First-principles data

CuAg$_7$F$_{12}$ (R$\bar{3}$, rhombohedral)
functional: r2SCAN
remark: has imaginary modes; may be too low, without LO-TO splitting
highest phonon frequency: 439 cm-1

Fe$_2$MnMgC (P4/mmm, tetragonal)
functional: r2SCAN
quadrupole coupling size (Mn): 78.4 MHz
highest NQR line (Mn): 23.5 MHz
field gradient Vzz (Fe): -8.87 ×10²¹ V/m²
field gradient's asymmetry (Fe): 0.12
field gradient Vzz (C): 0.48 ×10²¹ V/m²
field gradient's asymmetry (C): 0.45

InRhBa$_2$N (P4/mmm, tetragonal)
functional: r²SCAN+rVV10
field gradient Vzz (Ba): -17.4 ×10²¹ V/m²
field gradient's asymmetry (Ba): 0.31
quadrupole coupling size (Ba): 99.2 MHz
highest NQR line (Ba): 50.4 MHz
field gradient Vzz (Rh): -14.8 ×10²¹ V/m²
field gradient's asymmetry (Rh): 0.00

KAm2F8 (C2/m)
functional: r2SCAN
states at the Fermi level: 0.78 per eV per atom

A15 AlMo$_3$ (Pm$\bar{3}$n, cubic)
functional: WC
formation energy: -0.23 eV/atom

RhLiF$_6$ (R$\bar{3}$, rhombohedral)
functional: SevenNet-l3i5 (machine-learned potential)
volume: 13.7 Å³/atom
measured: volume 12.33 Å³/atom (diffraction)

ThTlSe$_2$Cl (P2$_1$/m, monoclinic)
functional: r²SCAN+rVV10
volume: 33.0 Å³/atom

MgZn2N2 (P-3m1), Al on Zn's site
functional: r²SCAN with HSE06 band edges
transition level above valence band (+1/0): 1.45 eV
transition level below conduction band (+1/0): 0.00 eV

In$_2$AuCuPd$_6$ (P$\bar{1}$, triclinic), +0.8% biaxial strain parallel to (001)
functional: HSE06
volume: 16.0 Å³/atom

NbGdO$_3$ (Pca2$_1$, orthorhombic)
functional: r2SCAN
volume: 13.1 Å³/atom

K3PaU2As6 (C2/m)
functional: r²SCAN+rVV10
electron mass (along a): 11 m_e
electron mass (along b): 12 m_e

KPdInCl6 (P312)
functional: HSE06
theoretical band gap: 2.74 eV